We ran r²SCAN on indium metal (In) (#194) and found that its cohesive energy is 2.39 eV/atom, its states at Fermi level is 0.39 per eV per atom, its unenhanced Sommerfeld coefficient is 0.92 mJ/(mol K²) and its density is 7.25 g/cm³. When In (I4/mmm) is measured, the cohesive energy is 2.52 eV per atom (0 K) and the Sommerfeld coefficient is 1.69 mJ/(mol K²) (from the heat capacity). When In (face-centred tetragonal, I4/mmm) is measured, the density is 7.31 g/cm³ (293 K).

When PtPd₃ (#65) is calculated with PBEsol+DMFT, the electronic heat capacity coefficient γ is 15.268 mJ/(mol K²).

We ran PBEsol+DMFT on TiIn3C3 (P63/mmc) and found that its electronic heat capacity coefficient γ is 11.368 mJ/(mol K²).

When Pt5Cu2Ni (R-3m) is calculated with PBEsol+DMFT, the electronic heat capacity coefficient γ is 27.792 mJ/(mol K²).

When TaSn2 (Fddd) is calculated with r2SCAN, harmonic, the ratio of the lowest phonon gap's upper edge to its lower (1 if there is no gap) by r2SCAN is 1, the zero-point energy by r2SCAN is 21.9 meV per atom and the vibrational entropy at 298 K by r2SCAN is 124.2 J/(mol K).

We ran r²SCAN on CrMn₂GaN (#123) and found that its energy above hull is 70 meV/atom, its cohesive energy is 3.91 eV/atom, its states at Fermi level is 0.41 per eV per atom, its unenhanced Sommerfeld coefficient is 4.80 mJ/(mol K²) and its density is 6.58 g/cm³.

When Ca₂Os₂I (#194) is calculated with r2SCAN+rVV10, the energy above hull is 0.0 meV/atom, the cohesive energy is 5.17 eV/atom, the states at Fermi level is 0.22 per eV per atom, the unenhanced Sommerfeld coefficient is 2.65 mJ/(mol K²), the density is 7.41 g/cm³ and the formation energy with spin-orbit coupling is -0.555 eV/atom.

When elemental rubidium (Rb) (#225) is calculated with r²SCAN, the energy above hull is 0.0 meV/atom, the cohesive energy is 0.75 eV/atom, the states at Fermi level is 0.84 per eV per atom, the unenhanced Sommerfeld coefficient is 1.98 mJ/(mol K²) and the density is 1.49 g/cm³. As measured, Rb (bcc, Im-3m) has a cohesive energy of 19.5 kcal/mol (heat of sublimation), a Sommerfeld coefficient of 2.4 mJ/(mol K²) and a density of 1.5 g/cm³.

We ran r²SCAN on Sr₃(BO₃)P (#194) and found that its vibrational entropy (50 K) is 17.6 J/(mol K), its vibrational entropy (100 K) is 62.4 J/(mol K), its vibrational entropy (200 K) is 142.4 J/(mol K), its vibrational entropy (298 K) is 200.8 J/(mol K), its vibrational entropy (600 K) is 319.2 J/(mol K) and its vibrational entropy (1000 K) is 415.2 J/(mol K).

We ran PBEsol+DMFT on La₃ZrIr₂Rh₂ (#99) and found that its electronic heat capacity coefficient γ is 11.464 mJ/(mol K²).

We ran r²SCAN on GdBi₂O₄I (#123) and found that its isochoric heat capacity (50 K) is 56.0 J/(mol K), its isochoric heat capacity (100 K) is 99.2 J/(mol K), its isochoric heat capacity (200 K) is 150.4 J/(mol K), its isochoric heat capacity (298 K) is 172.8 J/(mol K), its isochoric heat capacity (600 K) is 192.0 J/(mol K) and its isochoric heat capacity (1000 K) is 196.8 J/(mol K).

We ran r2SCAN+rVV10 on Ba₂InGaN (#11) and found that its energy above hull is 46 meV/atom, its cohesive energy is 3.63 eV/atom, its states at Fermi level is 0.39 per eV per atom, its unenhanced Sommerfeld coefficient is 4.60 mJ/(mol K²) and its density is 5.35 g/cm³.

We ran r²SCAN on YScIrO₆ (#163) and found that its vibrational entropy (50 K) is 10.8 J/(mol K), its vibrational entropy (100 K) is 41.4 J/(mol K), its vibrational entropy (200 K) is 109.8 J/(mol K), its vibrational entropy (298 K) is 171.0 J/(mol K), its vibrational entropy (600 K) is 305.1 J/(mol K) and its vibrational entropy (1000 K) is 414.9 J/(mol K).

When Pd5In3 with Cu on 4 of 20 Pd sites and Ga on 6 of 12 In sites is calculated with r²SCAN, the volume change on forming from the elements is -12.0 %, the heat of formation is -0.523 eV/atom and the energy above competing phases is 0.021 eV/atom.

When elemental iron (Fe) (#225) (P = 5 GPa) is calculated with GGA-PBEsol (remark: doubtful), the mean linear thermal expansion coefficient at 300 K is 7.990 10⁻⁶/K, the mean Grüneisen parameter at 300 K is 2.039, the heat capacity at constant pressure at 300 K is 23.96 J/(mol K) and the entropy at 298.15 K is 25.24 J/(mol K). Measurements on Fe (Im-3m) at ambient pressure find a Grüneisen parameter of 1.6 (derived from expansion, compressibility and heat capacity) and a standard entropy of 27.2 J/(mol K) (from free-energy function at 298.15 K). Measurements on Fe (alpha, Im-3m) at ambient pressure find a linear thermal expansion coefficient of 12.1 10⁻⁶/K. Measurements on Fe (bcc, Im-3m) at ambient pressure find a heat capacity of 25 J/(mol K) (293 K).

When Sc₂Ti₂O₇ (#12) is calculated with r²SCAN, the mean linear thermal expansion coefficient at 300 K is 2.293 10⁻⁶/K, the mean Grüneisen parameter at 300 K is 0.420, the heat capacity at constant pressure at 300 K is 203.3 J/(mol K) and the entropy at 298.15 K is 190.2 J/(mol K).

When Co₂Ni₅Pd₂ (#12) is calculated with r²SCAN, the energy above hull is 62 meV/atom, the cohesive energy is 4.50 eV/atom, the states at Fermi level is 1.00 per eV per atom, the unenhanced Sommerfeld coefficient is 21.24 mJ/(mol K²) and the density is 9.87 g/cm³.

We ran r²SCAN on BaIr2Ge2 (P21/c) and found that its energy above hull is 0.0 meV/atom, its cohesive energy is 5.51 eV/atom, its states at Fermi level is 0.34 per eV per atom, its unenhanced Sommerfeld coefficient is 4.00 mJ/(mol K²), its density is 10.09 g/cm³ and its formation energy with spin-orbit coupling is -0.682 eV/atom.

We ran r²SCAN on V₂Cr₄Ga₃N₃ (#15) and found that its energy above hull is 50 meV/atom, its cohesive energy is 4.46 eV/atom, its states at Fermi level is 0.25 per eV per atom, its unenhanced Sommerfeld coefficient is 7.1 mJ/(mol K²) and its density is 6.59 g/cm³.

We ran r²SCAN on BaLaIn₂Sn₂ (#164) and found that its energy above hull is 33 meV/atom, its cohesive energy is 3.58 eV/atom, its states at Fermi level is 0.38 per eV per atom, its unenhanced Sommerfeld coefficient is 5.40 mJ/(mol K²), its density is 6.21 g/cm³ and its formation energy with spin-orbit coupling is -0.702 eV/atom.

We ran PET-OMAD-S (machine-learned potential) on Nb₃Ru (#123) and found that its lowest optical phonon at the zone centre (negative if imaginary) is 121.5 cm⁻¹, its mean linear thermal expansion coefficient at 300 K is 7.565 10⁻⁶/K, its mean Grüneisen parameter at 300 K is 1.784, its heat capacity at constant pressure at 300 K is 95.68 J/(mol K) and its entropy at 298.15 K is 130.80 J/(mol K).

When orthorhombic calcium titanium trioxide (CaTiO3) is calculated with PBEsol, harmonic, at constant volume, the harmonic heat capacity at 298 K by PBEsol is 98.5 J/(mol K). Experiment gives CaTiO3 (Pnma) a heat capacity of 98 J/(mol K) (298 K).

When fully lithiated graphite (LiC₆) is calculated with r²SCAN, the energy above hull is 2 meV/atom, the cohesive energy is 6.78 eV/atom, the states at Fermi level is 0.16 per eV per atom, the unenhanced Sommerfeld coefficient is 2.59 mJ/(mol K²) and the density is 2.22 g/cm³. Measurements on it find a Sommerfeld coefficient of 3.01 mJ/(mol K²) (low-temperature specific heat).

We ran r²SCAN on La₂TiPd₃Ge₄ (#115) and found that its energy above hull is 35 meV/atom, its cohesive energy is 4.90 eV/atom, its states at Fermi level is 0.47 per eV per atom, its unenhanced Sommerfeld coefficient is 11.1 mJ/(mol K²) and its density is 7.85 g/cm³.